{"compound": "Ca13In6F43", "space_group": "R3", "method": "r2SCAN", "nearest neighbours (In–F) [Å]": 2.14, "nearest neighbours (Ca–F) [Å]": 2.29}
{"compound": "Ba5W4O15", "space_group": "P-3m1", "system": "(01-11) surface", "method": "PET-MAD, on structures that it relaxed and DFT didn't", "remark": "on (01−11)", "barrier to splitting gaseous H2 by a learned potential, which relaxed the structures [eV]": 0.00}
{"compound": "a-Si0.66Zr0.19La0.15OxNy (N/(N+O) = 0.16)", "method": "r2SCAN+rVV10", "remark": "a learned potential made the glass", "harmonic heat capacity (500 K) [J/(g K)]": 0.675, "harmonic heat capacity (600 K) [J/(g K)]": 0.712}
{"compound": "baddeleyite-type hafnium dioxide", "method": "r2SCAN+D3(BJ)", "mean electronic relative permittivity": 4.541, "long-wavelength refractive index (mean over directions)": 2.131, "observed": "HfO2 (monoclinic, P21/c): refractive index = 2.01 (film, at 550 nm, spectroscopic ellipsometry); HfO2 (phase not stated): electronic permittivity = 4 (from refractive index squared)"}
{"compound": "ordered MgTe0.25Se0.75", "space_group": "R3m", "method": "Boltzmann equation in r2SCAN+rVV10", "share of the lattice thermal conductivity that is tunnelling between modes at 300 K by the Boltzmann equation in r2SCAN [%]": 1.15, "ratio of the best direction's lattice thermal conductivity to the worst's at 300 K by the Boltzmann equation in r2SCAN": 1.63, "lattice thermal conductivity in its worst direction at 300 K by the Boltzmann equation in r2SCAN [W/(m K)]": 8.16, "mean width of the phonons, as a share of their frequency, at 300 K by the Boltzmann equation in r2SCAN [%]": 0.79, "mean lattice thermal conductivity at 300 K by the Boltzmann equation in r2SCAN [W/(m K)]": 11.56, "mean lattice thermal conductivity in r2SCAN with dispersion forces at 300 K in grains of 20 nm [W/(m K)]": 3.08}
{"compound": "tetragonal MgF2(100) on top of rhombohedral ZnSnF6(11-20)", "method": "r2SCAN+rVV10", "work of separation [J/m²]": 1.26, "shortest distance across [Å]": 1.92, "interface dipole [eV]": 0.00961}
{"compound": "Fr2SiSe4", "space_group": "C2/m", "method": "r2SCAN+rVV10", "field gradient Vzz (Si) [×10²¹ V/m²]": -3.32, "field gradient's asymmetry (Si)": 0.27}
{"compound": "TiO2-II", "space_group": "Pbcn", "method": "PBEsol", "lowest optical phonon at the zone centre (negative if imaginary) [cm⁻¹]": 145.1, "mean electronic relative permittivity": 7.439, "long-wavelength refractive index (mean over directions)": 2.728, "observed": "TiO2 (anatase, I41/amd): refractive index = 2.55 (visible); TiO2 (rutile, P42/mnm): electronic permittivity = 7.3 (square of refractive index)"}
{"compound": "C28H22O2S4", "space_group": "P21/c", "method": "DD-r2SCANH", "computed band gap [eV]": 2.07}
{"compound": "high-pressure clinoenstatite (magnesium metasilicate)", "space_group": "C2/c", "method": "HSE06", "energy of formation [eV/atom]": -2.92, "observed": "MgSiO3 (enstatite, Pbca): formation enthalpy = -1545 kJ/mol (298 K)"}
{"compound": "Ag2ReBr6", "space_group": "R-3", "method": "r2SCAN+rVV10", "volume [Å³/atom]": 26.8}
{"compound": "Ca2Rh5Ga2Ge", "space_group": "P4/mbm", "method": "r2SCAN", "states at the Fermi level [per eV per atom]": 0.24}
{"compound": "strontium lanthanum bismuth nitride Sr2La4Bi3N2", "space_group": "I4/mmm", "method": "r2SCAN+rVV10", "nearest neighbours (La–N) [Å]": 2.52, "nearest neighbours (Sr–N) [Å]": 2.58, "nearest neighbours (La–Bi) [Å]": 3.39, "nearest neighbours (Sr–Bi) [Å]": 3.45}
{"compound": "magnesium mercury zinc sulfide Mg3Hg2ZnS6", "space_group": "P3m1", "method": "LDA", "volume [Å³/atom]": 22.3}
{"compound": "Ba5Ga4Te4S7", "space_group": "Imm2", "method": "r2SCAN+rVV10 shifted to the HSE06 gap", "refractive index at long wavelengths": 2.44, "electronic permittivity": 5.96, "refractive index at 589 nm": 2.66, "birefringence at long wavelengths": 0.203, "birefringence at 589 nm": 0.378, "onset of direct absorption at 1 per μm [eV]": 2.28}
{"compound": "perovskite strontium hafnium sulfide", "space_group": "Pnma", "method": "r2SCAN", "density [g/cm³]": 5.18, "energy above competing phases [meV/atom]": 6, "cohesive energy [eV/atom]": 5.50}
{"compound": "rubidium indium sulfide RbInS2", "space_group": "C2/c", "method": "r2SCAN+rVV10", "hole mass (along b) [m_e]": 1.6, "hole mass (along a) [m_e]": 1.6, "hole mass (normal to the ab plane) [m_e]": 17}
{"compound": "FeRuIr3", "space_group": "C2/m", "method": "r2SCAN", "electrons per atom (filled shells, Fe 3d)": 6.6, "band centre from the Fermi level (filled shells, Fe 3d) [eV]": -3.23, "electrons per atom (filled shells, Ru 4d)": 7.2, "band centre from the Fermi level (filled shells, Ru 4d) [eV]": -3.48, "electrons per atom (filled shells, Ir 5d)": 7.9, "band centre from the Fermi level (filled shells, Ir 5d) [eV]": -3.98}
{"compound": "Y4Ir3Au", "space_group": "P4/mmm", "system": "at 1.5 GPa", "method": "r2SCAN", "lattice constant a [Å]": 3.384, "lattice constant c [Å]": 14.31, "density [g/cm³]": 11.44, "mean distance to the nearest neighbour [Å]": 2.956, "shortest distance from Y to its first shell of neighbours [Å]": 2.924, "longest distance from Y to its first shell of neighbours [Å]": 3.457}
{"compound": "In2Ge2O7", "space_group": "Fd-3m", "system": "Al on Ge's site, in the growth that favours it most", "method": "r2SCAN with HSE06 band edges", "remark": "further charges may be stable", "formation energy with Fermi level at valence band top (charge +3) [eV]": 1.42, "formation energy with Fermi level at valence band top (charge +2) [eV]": 1.04, "formation energy with Fermi level at valence band top (charge +1) [eV]": 0.97, "formation energy with Fermi level at valence band top (charge 0) [eV]": 1.81, "formation energy with Fermi level at valence band top (charge -1) [eV]": 2.76}
{"compound": "Co(O2)F4", "space_group": "P-1", "method": "r2SCAN+U+rVV10", "quadrupole coupling size (O) [MHz]": 7.76, "highest NQR line (O) [MHz]": 2.25}
{"compound": "Zr2ZnIn5", "space_group": "Pbam", "method": "r2SCAN", "permittivity at 633 nm (ε1)": 9.1, "permittivity at 633 nm (ε2)": 23}
{"compound": "thallium silver fluoride Tl2Ag2F7", "space_group": "Cmmm", "method": "r2SCAN", "permittivity at 633 nm (ε1)": 2.9, "permittivity at 633 nm (ε2)": 2.0}
{"compound": "Sr3Co2O4Cl2", "system": "(101) film, about 8 Å thick, with Mn for the outermost Co", "method": "PBEsol", "work function [eV]": 3.44}
{"compound": "LiFeSe4O10", "space_group": "Pnc2", "system": "at 300 K", "method": "r2SCAN+U", "lattice thermal conductivity (a) [W/(m K)]": 1.5, "lattice thermal conductivity (b) [W/(m K)]": 2.3, "lattice thermal conductivity (c) [W/(m K)]": 1.3}
{"compound": "monoclinic NbSe3(10-1) on top of orthorhombic Pt3Ge2(100)", "method": "r2SCAN+rVV10", "work of separation [J/m²]": 1.10, "shortest distance across [Å]": 2.52, "contact potential [eV]": -0.28}
{"compound": "gadolinium hafnium oxide Gd2HfO5", "space_group": "Cmcm", "method": "r2SCAN", "shear modulus [GPa]": 45, "Young's modulus [GPa]": 122}
{"compound": "Zr7Pd3 intermetallic", "space_group": "P63mc", "method": "r2SCAN", "absorption of a small sphere in water (400 to 700 nm) [μm²/μm³]": 15, "absorption of a small sphere in water (700 to 1350 nm) [μm²/μm³]": 4.2}
{"compound": "Rb3NaAu2Bi2 intermetallic", "space_group": "Pm", "method": "r2SCAN+rVV10 shifted to the HSE06 gap", "refractive index at long wavelengths": 3.03, "electronic permittivity": 9.20, "refractive index at 589 nm": 4.51, "birefringence at long wavelengths": 0.724, "birefringence at 589 nm": 2.262, "onset of direct absorption at 1 per μm [eV]": 1.47}
{"compound": "indium gallium vanadium oxide InGaV2O8", "space_group": "P2", "system": "1/1 superlattice", "method": "LDA", "computed band gap [eV]": 1.44}
{"compound": "TiGeO4", "space_group": "I41/amd", "method": "PBEsol", "density [g/cm³]": 4.885, "lattice constant a [Å]": 6.346, "lattice constant c [Å]": 6.228, "mean distance from the Ti site to its 8 nearest neighbours [Å]": 2.106}
{"compound": "YbHgSn intermetallic", "space_group": "P63mc", "method": "r2SCAN", "wavelength (dip in reflectance) [nm]": 730, "reflectance (dip in reflectance) [%]": 47}